Computed values

- Ni4RhCu4 (I4/mmm): r2SCAN principal component of the electric field gradient at the copper site -0.49 ×10²¹ V/m², EFG asymmetry parameter η at the Cu site 0.28, absolute value of the nuclear quadrupole coupling constant of copper 2.61 MHz, frequency of the uppermost Cu NQR line 1.32 MHz
- CdZnSr$_4$Si$_4$O$_2$S$_{12}$ (P-4, no. 81): PBEsol (remark: without LO-TO splitting) highest Γ-point phonon frequency 863 cm^-1
- LiVO$_5$Te (P2$_1$2$_1$2$_1$, no. 19): r2SCAN (remark: without LO-TO splitting) highest Γ-point phonon frequency 956 cm^-1
- Sb (Im-3m): r²SCAN+rVV10 ⟨q$_{Bader}$⟩(Sb) 0.00 e
- Cs2TaSeCl5 (No. 107): r²SCAN+rVV10 shifted to the HSE06 gap n(0) 1.96, electronic dielectric constant 3.83, refractive index at 589 nm 2.05, optical birefringence (λ → ∞) 0.229, Δn at 589 nm 0.326, Abbe no. 12
- NaCl-type sodium iodide: OFR2 average volume per atom 32.4 Å³ per atom; vs measured: volume = 33.90 Å³/atom (diffraction)
- barium calcium tungsten oxide (C2/m, no. 12), at 300 K: r2SCAN 50% quantile of the κ$_L$-weighted phonon frequency distribution for a 100 nm grain size 115 cm^-1, 90% quantile of the κ$_L$-weighted phonon frequency distribution for a 100 nm grain size 373 cm^-1
- Al$_2$Y$_6$O (Fm-3m, no. 225): r2SCAN maximum phonon frequency 357 cm^-1, average phonon wavenumber 155 cm^-1, Debye temperature from the first moment of the phonon density of states 298 K, width of the largest phonon bandgap 114 cm^-1, phonon zero-point energy E$_{ZP}$ 28.9 meV atom⁻¹, specific heat c$_v$ at 298 K 0.352 J/(g K)
- IrRh$_3$Nb$_{12}$ (Pmmm, no. 47): r2SCAN 4d orbital population per Nb atom (occupied states) 4.2, E$_F$-referenced center of mass of the occupied Nb 4d partial DOS -2.33 eV, 4d orbital population per Rh atom (occupied states) 8.1, E$_F$-referenced center of mass of the occupied Rh 4d partial DOS -3.26 eV, 5d orbital population per Ir atom (occupied states) 7.8, E$_F$-referenced center of mass of the occupied Ir 5d partial DOS -3.60 eV
- Sn$_2$Au (R-3m, no. 166): r2SCAN density of states within about 0.2 eV of the Fermi energy 0.482 states/eV per atom, average electron speed at the Fermi level 9.821 10⁵ m/s
- CuLu$_3$O$_6$ (P-1, no. 2): WC theoretical band gap 0.43 eV
- Sn$_3$In$_4$Mg (Immm, no. 71): r2SCAN density of states at the Fermi level 0.41 per eV per atom
- In$_2$CaF$_8$ (C2/m, no. 12), point defect F$_\text{i}$, in the growth that favours it most: r²SCAN with HSE06 band edges formation energy for E$_F$ in the middle of the band gap 0.94 eV
- Ga$_2$PdNi$_3$La$_2$ (P3m1, no. 156): r2SCAN elastic stiffness constant C$_{11}$ 161 GPa, elastic stiffness constant C$_{12}$ 74.3 GPa, elastic stiffness constant C$_{13}$ 59.7 GPa, elastic stiffness constant C$_{33}$ 115 GPa, elastic stiffness constant C$_{44}$ 22.5 GPa, elastic stiffness constant C$_{14}$ 3.3 GPa
- CrMgCa$_2$N$_4$(010) slab (Pmn2$_1$, no. 31), outermost layer Ca$_2$N$_2$, subsurface MgCr, from the bulk band edges: r2SCAN surface electron affinity χ 1.46 eV
- manganese aluminium boride MAB phase: r²SCAN+rVV10 density of states within about 0.2 eV of the Fermi energy 0.317 states/eV per atom, degree of spin polarisation around E$_F$ 65.32 %, largest atomic spin magnetic moment 0.536 μB; vs measured: ordered moment = 0.71 μB (for Mn, 1.6 K, neutron powder diffraction)
- ScYNaKTe$_4$ (P2/m, no. 10): PBEsol (remark: doubtful) total (electronic + ionic) dielectric constant 18.7
- ZrNi2In5 (I4/mmm), (100) surface, 10.8 Å film: LDA workfunction 4.27 eV
- AlV$_2$Nb (Fm-3m, no. 225): r2SCAN specific heat c$_v$ at 298 K 0.403 J/(g K)
- Cs5PdAs2 (P63/mmc): r²SCAN+rVV10 magnetic moment 0.12 Bohr magnetons per atom
- CaPdTeO6 (P-31c), at 300 K: r2SCAN v$_{median}$ of heat carriers along the axis of smallest κ 1.6 km s⁻¹, median lifetime of the phonons responsible for heat conduction along the hardest heat-flow direction 15 ps
- CuBSeS (Cc, no. 9), point defect Si$_\text{B}$, in the growth that favours it most: r²SCAN with HSE06 band edges formation energy for E$_F$ in the middle of the band gap 1.79 eV
- CaIrInSn (Cmc21): HSE06 theoretical band gap 0.00 eV
- SnGaAg$_{14}$ (Amm2, no. 38): r2SCAN DOS at E$_F$ with SOC 0.26 per eV per atom
- α-vanadia: HSE06+D3(BJ) theoretical minimum direct band gap 3.866 eV, direction-averaged hole mass m$_h$ (harmonic mean) 3.018 m0; vs measured: smallest direct gap = 2.3 eV (powder, diffuse reflectance)
- Zn$_{15}$Nb (P-6m2, no. 187): r2SCAN L* 86, a* value 0.00, b* -3, CIE 1976 a,b chroma 3
- Co$_2$Na$_4$Rb$_2$O$_5$ (P4$_2$/mnm, no. 136): r²SCAN+U maximum integrated spin magnetization within an atomic sphere 2.32 μB, energy by which the best altermagnetic configuration is favored over the best non-altermagnetic one -63 meV per magnetic atom
- Cu$_5$Pd$_3$ (Cmmm, no. 65): r2SCAN theoretical band gap 0.00 eV
- ZnCu$_2$GeSe$_2$S$_2$ (Pmn2$_1$, no. 31), point defect Li$_\text{Zn}$: HSE06 (0/-) CTL above the VBM 0.06 eV, (0/-) CTL below the CBM 1.40 eV
- Fe6GaCd (P4/mmm), on the lattice of Fe6GaIn: LDA (VWN) density of states within about 0.2 eV of the Fermi energy 0.739 states/eV per atom, degree of spin polarisation around E$_F$ -51.37 %, largest atomic spin magnetic moment 2.531 μB
- La2Zr2S7 (Fd-3m): r2SCAN formation energy from the elements -2.08 eV atom⁻¹
- Zr$_2$Ba$_3$S$_7$ (P4$_2$/mnm, no. 136): r²SCAN+rVV10 energy separation between the two highest valence bands 0.00 eV